{"compound": "AgKO", "space_group": "I4/mmm, no. 139", "system": "V_O center", "method": "HSE06", "remark": "further charges may be stable", "(+1/0) thermodynamic transition level above the valence band edge [eV]": 0.74, "(+1/0) thermodynamic transition level below the conduction band edge [eV]": 2.20}
{"compound": "Co3Fe", "space_group": "R-3m, no. 166", "method": "r2SCAN", "remark": "without LO-TO splitting", "highest Γ-point phonon frequency [cm⁻¹]": 316}
{"compound": "ZnAuCd2Ba", "space_group": "I4mm, no. 107", "method": "MS-B86bl", "computed band gap [eV]": 0.00}
{"compound": "Sc4NO3", "space_group": "Pm-3m, no. 221", "method": "PBEsol", "Poisson's ratio νH in the Hill approximation": 0.227, "longitudinal wave velocity of the polycrystalline aggregate [km s⁻¹]": 9.059, "isotropic aggregate VS [km s⁻¹]": 5.386, "Debye temperature ΘD from the average sound velocity [K]": 802.9}
{"compound": "Pt4NiTa", "space_group": "Cmmm, no. 65", "method": "r2SCAN", "imaginary part of the interband dielectric function at 3 eV": 26, "imaginary part of the interband dielectric function at 5 eV": 8.5}
{"compound": "palladium selenate", "space_group": "C2/c, no. 15", "system": "p-type conduction", "method": "HSE06+SOC", "thermoelectric power (TEP) at 900 K with doping of 1e+18 per cubic centimetre [μV/K]": 826, "thermoelectric power (TEP) at 900 K with doping of 1e+19 per cubic centimetre [μV/K]": 628, "thermoelectric power (TEP) at 900 K with doping of 1e+20 per cubic centimetre [μV/K]": 429, "thermoelectric power (TEP) at 900 K with doping of 1e+21 per cubic centimetre [μV/K]": 230}
{"compound": "Mg2GdEu", "space_group": "P4/mmm, no. 123", "method": "r2SCAN", "principal EFG component Vzz at the Eu site [×10²¹ V/m²]": -5.45, "EFG asymmetry parameter η at the Eu site": 0.07, "absolute value of eQV_zz/h at the europium nucleus [MHz]": 119, "highest NQR transition frequency for Eu [MHz]": 35.7, "principal EFG component Vzz at the Gd site [×10²¹ V/m²]": 5.73, "EFG asymmetry parameter η at the Gd site": 0.15}
{"compound": "Au(111) on Ti-ended TiB2(0001) (aluminium diboride structure)", "method": "r2SCAN+rVV10", "work of separation [J/m2]": 4.63, "angle of contact [deg]": 0, "metal–substrate distance [Å]": 2.11}
{"compound": "NpPO4F2", "space_group": "Pmmn, no. 59", "system": "237Np Mössbauer parameters", "method": "r2SCAN+rVV10", "Np isomer shift δ (vs. NpAl2) [mm/s]": -37}
{"compound": "NiCu2F6", "space_group": "C2/m, no. 12", "method": "r2SCAN+U and HSE06", "position of the strongest infrared absorption band [cm⁻¹]": 464, "intensity of the strongest IR band [km/mol]": 454, "infrared intensity sum [km/mol]": 1892, "highest longitudinal-optic (LO) polar mode frequency [cm⁻¹]": 591}
{"compound": "ZnSbP", "space_group": "R3m, no. 160", "method": "HSE06", "computed band gap [eV]": 0.00}
{"compound": "Pt6HfMg5", "space_group": "Cmmm, no. 65", "method": "r2SCAN", "minimum Mg–Pt interatomic distance [Å]": 2.72, "minimum Hf–Pt interatomic distance [Å]": 2.75}
{"compound": "ZnTiMg14", "space_group": "P-6m2, no. 187", "method": "r2SCAN", "shear modulus G [GPa]": 23.7, "modulus of elasticity [GPa]": 60.2, "transverse contraction ratio": 0.27, "volumetric mass density [g/cm3]": 2.19, "K [GPa]": 43.6, "AU": 0.39}
{"compound": "full-Heusler AlNbFe2", "method": "r2SCAN", "vibrational free energy F_vib at T = 50 K [meV/atom]": 49, "vibrational free energy F_vib at T = 100 K [meV/atom]": 48, "vibrational free energy F_vib at T = 200 K [meV/atom]": 39, "vibrational free energy F_vib at T = 298 K [meV/atom]": 20, "vibrational free energy F_vib at T = 600 K [meV/atom]": -76, "vibrational free energy F_vib at T = 1000 K [meV/atom]": -261}
{"compound": "Pd4Ni3", "space_group": "C2/m, no. 12", "method": "r2SCAN", "formation energy from the elements [eV atom⁻¹]": 0.03}
{"compound": "Sr2CoB2O6", "space_group": "C2/m, no. 12", "method": "GW (G₀W₀@r2SCAN)", "computed Eg^dir [eV]": 4.46, "computed SOC-corrected band gap [eV]": 4.46, "quasiparticle renormalization factor Z at the VBM": 0.72, "renormalisation factor Z at the conduction-band minimum": 0.70, "lab value": "band gap = 3.5 eV (powder, UV-vis diffuse reflectance)"}